Computed values

chalcopyrite CGSe (I-42d) / SCAN / average volume per atom: 21.7 Å³ per atom [experiment: volume = 21.76 Å³/atom (293 K, diffraction)]